Laboratory data

Cu2SnS3 (Cc, 24 atoms per cell, 293 K, diffraction) | measured | cell volume V 481.4 Å³
Al2O3 (hexagonal, R-3c, hexagonal axes, 30 atoms per cell, single crystal) | measured | cell volume V 253.8 Å³
LaB4 (P4/mbm, 20 atoms per cell, diffraction) | measured | cell volume V 224.3 Å³
MnTe2 (Pa-3, Z = 4, single crystal, single-crystal X-ray diffraction) | measured | cell volume V 335.9 Å³
K3Co(NO2)6 (Fm-3, Z = 4) | measured | cell volume V 1144 Å³
Sc2Ni21B6 (Fm-3m, Z = 4, 293 K, diffraction) | measured | cell volume V 1189 Å³
C9H8O4S (P-1, Z = 2, 296 K, diffraction) | measured | cell volume V 464.7 Å³
UAl3 (L1_2, Pm-3m, 4 atoms per cell) | measured | cell volume V 77.42 Å³
SrZn2Sb2 (P-3m1, 5 atoms per cell, diffraction) | measured | cell volume V 135.3 Å³
TiAg (γCuTi type (B11), P4/nmm, 4 atoms per cell, converted to the accepted unit cell) | measured | cell volume V 68.54 Å³
BaCl2 (fluorite, Fm-3m, 12 atoms per cell) | measured | cell volume V 390.8 Å³
LiCoO2 (O2, P63mc, 8 atoms per cell) | measured | cell volume V 64.91 Å³
SrB12H12O8 (R-3, hexagonal axes, 99 atoms per cell, diffraction) | measured | cell volume V 1299 Å³
Ir2P (anti-fluorite, Fm-3m, Z = 4, 298 K) | measured | cell volume V 170 Å³
Mn2ZnO4 (I41/amd, Z = 4, diffraction) | measured | cell volume V 302.4 Å³
Nb3Ga (A15, Pm-3n, Z = 2) | measured | cell volume V 137.8 Å³
Eu2GeB2O8 (Pbcn, 52 atoms per cell, 293 K, diffraction) | measured | cell volume V 561.5 Å³
YCrO3 (orthorhombic perovskite, Pnma, 20 atoms per cell, 321 K, Pmnb setting, time-of-flight neutron powder diffraction) | measured | cell volume V 218 Å³
TmAl3(BO3)4 (huntite, R32, hexagonal axes, Z = 3) | measured | cell volume V 538.6 Å³
La3Ir3O11 (Pn-3, 68 atoms per cell, diffraction) | measured | cell volume V 857.1 Å³
Nb3Pt (Pm-3n, Z = 2, single crystal, 300 K, single-crystal X-ray diffraction) | measured | cell volume V 137.8 Å³
CH (P-4n2, Z = 32, 15 K, diffraction) | measured | cell volume V 541.1 Å³
KSbO3 (R-3, hexagonal axes, Z = 6, diffraction) | measured | cell volume V 453.3 Å³
TlBa2Ca2Cu3O9 (Tl1223, P4/mmm, Z = 1, oxygen-deficient) | measured | cell volume V 236.3 Å³
PrAs (Fm-3m, Z = 4, diffraction) | measured | cell volume V 215.7 Å³
Th2Pd (I4/mcm, Z = 4) | measured | cell volume V 318.6 Å³
CdCr2S4 (spinel, Fd-3m, Z = 8) | measured | cell volume V 1075 Å³
Co2Ge (NiAs type, P63/mmc, 6 atoms per cell) | measured | cell volume V 67.03 Å³
USb (Fm-3m, 8 atoms per cell, diffraction) | measured | cell volume V 235.6 Å³
Ce2O3 (hexagonal, P-3m1, Z = 1) | measured | cell volume V 79.44 Å³
C5H5BrO (Cc, Z = 8, 295 K, diffraction) | measured | cell volume V 1137 Å³
SrUO4 (R-3m, hexagonal axes, Z = 3) | measured | cell volume V 253.3 Å³